DFT results

At the r²SCAN level, PS3Ti3 [I4132] shows a color coordinate L* of 69, a CIELAB a* of -4, a yellowness (b*) of 11 and a C* (CIELAB color) of 12.
At the SevenNet-0 (machine-learned potential) level, B4CoNi7 [Amm2] shows a Voigt–Reuss–Hill shear modulus of 72.10 GPa, a modulus of elasticity (Hill average) of 196.0 GPa, a Poisson's ratio (Hill) of 0.359, a longitudinal sound speed in the polycrystalline material of 6.386 km s⁻¹, a vt (polycrystal) of 2.991 km s⁻¹ and an elastic-constant Debye temperature TD of 485.4 K.
At the HSE level, GdYBr6 [C2] shows a computed bandgap of 4.64 eV.
According to r²SCAN, a film, in (10-10) orientation, of Ga2Mg6Mn (about 14 Å thick (on the ordered crystal's own axes), with In for the outermost Ga) has a workfunction of 3.94 eV.
At the r2SCAN+rVV10 level, Cl29Cs11Tl6 [C2/m] shows an average volume per atom of 31.3 A^3/atom. In the lab, it shows a volume of 32.17 Å³/atom (diffraction).
According to HSE, C3NScSn3 [Pm] has an enthalpy of formation of 0.25 eV per atom.
At the r²SCAN level, the (01-12) surface of LiZr2(AsO4)3 [R-3c] (ending in half a plane of Li over O) shows an occupied surface-state energy relative to the VBM of 0.92 eV and a mean in-plane tensile surface stress of 0.5 N/m.
According to r2SCAN+rVV10, the (10-11) surface of Cs6K3AlSb4 [P63/mmc] (ending in half a plane of K over half a plane of Sb, half a plane of K and Cs) has an occupied surface-state energy relative to the VBM of 0.25 eV, an empty surface state depth below EC of 0.44 eV and a mean in-plane tensile surface stress of 0.1 N/m.